With r²SCAN, we obtain for RbNbO₃ (#160) a theoretical density of 5.48 g/cm3, an energy above the convex hull of competing phases of 28 meV atom⁻¹ and an E_coh of 5.84 eV atom⁻¹.
Calculations on BaPb₃Al₂Bi₂O₁₂ (#107) (on the lattice of BaPb3Al2Nb2O12) with PW91 yield an average DOS within approximately ±0.4 eV of the Fermi level of 0.044 states/eV per atom.
Calculations on MgZn₂P₂ (#164) with r²SCAN yield a calculated band-gap energy of 0.93 eV.
With r²SCAN+rVV10, we obtain for SrEuN (#160) a theoretical density of 5.24 g/cm3, an energy above the convex hull of competing phases of 34 meV atom⁻¹, an E_coh of 3.88 eV atom⁻¹ and a DOS at the Fermi level of 1.01 per eV per atom.
Calculations on NiAuCrS₃ (#156) with r²SCAN yield a calculated minimum direct band gap of 0.91 eV.
Calculations on As₂TeSe₂ (#166) with vdW-DF-cx yield a theoretical density of 6.05 g/cm3 and a DOS at the Fermi level of 0.00 per eV per atom.
With GGA-PBEsol, we obtain for NaZnSb (#129) an average volume per atom of 23.8 Å³ per atom. In experiments on NaZnSb (P4/nmm), the volume is 24.61 Å³/atom (diffraction).
With r²SCAN+rVV10, we obtain for Y₂B (#166) (on the lattice of Y2C) an average DOS within approximately ±0.2 eV of the Fermi level of 1.539 states/eV per atom and an average vF of 2.025 10⁵ m/s.
Calculations on CsCl-type RuSi(100) surface with r²SCAN yield an electron work function of 4.67 eV.
With rev-vdW-DF2, we obtain for a neutral Ge antisite on the Ga site in Ge₂SbGaTe₅ (#156) (36-atom cell) an average DOS within approximately ±0.4 eV of the Fermi level of 0.354 states/eV per atom.
With GGA-PBEsol, we obtain for RuPtAgGa (F-43m) a theoretical density of 13.41 g/cm3, an average nearest-neighbor distance ⟨dNN⟩ of 2.671 Å, a length of lattice vector a of 6.168 Å and a mean Ga-site bond distance (CN = 8) of 2.671 Å.
Calculations on rutile SnO₂ (-1% biaxial strain in the (001) plane) with GGA-PBEsol yield an average volume per atom of 12.0 Å³ per atom. In the lab, unstrained SnO2 (P42/mnm) shows a volume of 11.91 Å³/atom (diffraction).
Calculations on LiCaN (#131) with r²SCAN yield an elastic shear modulus of 41.4 GPa and an elastic modulus (E) of 104 GPa.
Calculations on Sr₂Os₂O₇ (#227) with r²SCAN yield a theoretical density of 7.73 g/cm3, an energy above the convex hull of competing phases of 55 meV atom⁻¹ and an E_coh of 5.54 eV atom⁻¹.
Calculations on fluorite-type CoSi₂ with GGA-PBE yield an average volume per atom of 12.8 Å³ per atom. Experiment gives it a volume of 12.87 Å³/atom (diffraction).
With r²SCAN+rVV10, we obtain for TlPbI₃ (#63) a theoretical density of 6.48 g/cm3, an energy above the convex hull of competing phases of -1 meV atom⁻¹ and an E_coh of 2.70 eV atom⁻¹. Measurements on it find a density of 6.6 g/cm³ (measured density).